Calculated properties

Calculations on trigonal Zn3MgSc2 (P-3m1, #164) with r²SCAN (remark: metallic, and in good metals electrons carry most of the heat) yield an electronic part of the thermal conductivity at 300 K derived from the electrical resistivity via the W–F law of 23 W/m-K, a bulk modulus divided by modulus of rigidity of 1.61, a longitudinal sound velocity of 5.36 km s⁻¹, a transverse speed of sound of 3.12 km s⁻¹, an average sound velocity of 3.46 km s⁻¹, a ΘD of 394 K and a κph,min of 0.94 W/m-K.

Measurements on HfC (Fm-3m) find a Debye temperature of 549 K (calorimetric, per gram-atom of alloy, low-temperature heat capacity). With r²SCAN, we obtain for NaCl-type HfC (remark: metallic, and in good metals electrons carry most of the heat) an electronic part of the thermal conductivity at 300 K derived from the electrical resistivity via the W–F law of 56 W/m-K, a bulk modulus divided by modulus of rigidity of 1.26, a longitudinal sound velocity of 6.32 km s⁻¹, a transverse speed of sound of 3.93 km s⁻¹, an average sound velocity of 4.33 km s⁻¹, a ΘD of 555 K and a κph,min of 1.5 W/m-K.

With r²SCAN, we obtain for cubic PtCoSi (F-43m, #216) (remark: metallic, and in good metals electrons carry most of the heat) an electronic part of the thermal conductivity at 300 K derived from the electrical resistivity via the W–F law of 180 W/m-K, a bulk modulus divided by modulus of rigidity of 2.06, a longitudinal sound velocity of 4.95 km s⁻¹, a transverse speed of sound of 2.69 km s⁻¹, an average sound velocity of 3.00 km s⁻¹, a ΘD of 372 K and a κph,min of 1.0 W/m-K.

Calculations on rhombohedral InRh3Mg3 (R-3m, #166) with r²SCAN (remark: metallic, and in good metals electrons carry most of the heat) yield an electronic part of the thermal conductivity at 300 K derived from the electrical resistivity via the W–F law of 72 W/m-K, a bulk modulus divided by modulus of rigidity of 1.83, a longitudinal sound velocity of 5.35 km s⁻¹, a transverse speed of sound of 3.01 km s⁻¹, an average sound velocity of 3.35 km s⁻¹, a ΘD of 386 K and a κph,min of 0.95 W/m-K.

Calculations on tetragonal In3Rh (P4_2/mnm, #136) (T/K = 300) with r²SCAN (remark: metallic, and in good metals electrons carry most of the heat; the lattice part leaves out scattering by electrons, so may be too high) yield an electronic part of the thermal conductivity at 300 K derived from the electrical resistivity via the W–F law of 10 W/m-K, a lattice thermal conductivity (κl) along [100] of 1.2 W/m-K, a κph ∥ b of 1.2 W/m-K and a κ_lat (c axis) of 0.85 W/m-K.

With r²SCAN, we obtain for tetragonal Nb3Ba4O10 (I4/mmm, #139) (remark: metallic, and in good metals electrons carry most of the heat) an electronic part of the thermal conductivity at 300 K derived from the electrical resistivity via the W–F law of 36 W/m-K, a bulk modulus divided by modulus of rigidity of 2.02, a longitudinal sound velocity of 6.14 km s⁻¹, a transverse speed of sound of 3.35 km s⁻¹, an average sound velocity of 3.74 km s⁻¹, a ΘD of 454 K and a κph,min of 1.2 W/m-K.

With r²SCAN, we obtain for VPd (P4/mmm) (remark: metallic, and in good metals electrons carry most of the heat) an electronic part of the thermal conductivity at 300 K derived from the electrical resistivity via the W–F law of 41 W/m-K, a bulk modulus divided by modulus of rigidity of 2.01, a longitudinal sound velocity of 5.19 km s⁻¹, a transverse speed of sound of 2.84 km s⁻¹, an average sound velocity of 3.17 km s⁻¹, a ΘD of 387 K and a κph,min of 1.0 W/m-K.

With r²SCAN, we obtain for hexagonal Ga2CaSrSi2 (P6_3/mmc, #194) (remark: metallic, and in good metals electrons carry most of the heat) an electronic part of the thermal conductivity at 300 K derived from the electrical resistivity via the W–F law of 6.4 W/m-K, a bulk modulus divided by modulus of rigidity of 1.29, a longitudinal sound velocity of 5.40 km s⁻¹, a transverse speed of sound of 3.34 km s⁻¹, an average sound velocity of 3.68 km s⁻¹, a ΘD of 387 K and a κph,min of 0.84 W/m-K.

With r²SCAN, we obtain for tetragonal FeMn2B2 (P4/mbm, #127) (remark: metallic, and in good metals electrons carry most of the heat) a Wiedemann–Franz estimate of the electron thermal conductivity in PBEsol at 300 K of 23 W/m-K, a bulk modulus divided by modulus of rigidity of 1.35, a longitudinal sound velocity of 7.93 km s⁻¹, a transverse speed of sound of 4.84 km s⁻¹, an average sound velocity of 5.35 km s⁻¹, a ΘD of 767 K and a κph,min of 2.3 W/m-K.

In experiments on LaTe (Fm-3m), the Debye temperature is 175 K (calorimetric, low-temperature specific heat). Calculations on rock salt LaTe (Fm-3m, #225) with r²SCAN+rVV10 (remark: metallic, and in good metals electrons carry most of the heat) yield a charge-carrier thermal conductivity LσT at 300 K calculated with r²SCAN of 25 W/m-K, a bulk modulus divided by modulus of rigidity of 2.54, a longitudinal sound velocity of 3.77 km s⁻¹, a transverse speed of sound of 1.91 km s⁻¹, an average sound velocity of 2.14 km s⁻¹, a ΘD of 198 K and a κph,min of 0.40 W/m-K.

With r²SCAN, we obtain for tetragonal Ga3RhCa (I4mm, #107) (remark: metallic, and in good metals electrons carry most of the heat) an electronic part of the thermal conductivity at 300 K derived from the electrical resistivity via the W–F law of 26 W/m-K, a bulk modulus divided by modulus of rigidity of 3.10, a longitudinal sound velocity of 4.28 km s⁻¹, a transverse speed of sound of 2.03 km s⁻¹, an average sound velocity of 2.29 km s⁻¹, a ΘD of 255 K and a κph,min of 0.65 W/m-K.

With r²SCAN, we obtain for SrMg3Ag2 (P6/mmm) (remark: metallic, and in good metals electrons carry most of the heat) an electronic part of the thermal conductivity at 300 K derived from the electrical resistivity via the W–F law of 70 W/m-K, a bulk modulus divided by modulus of rigidity of 2.05, a longitudinal sound velocity of 4.06 km s⁻¹, a transverse speed of sound of 2.21 km s⁻¹, an average sound velocity of 2.46 km s⁻¹, a ΘD of 253 K and a κph,min of 0.56 W/m-K.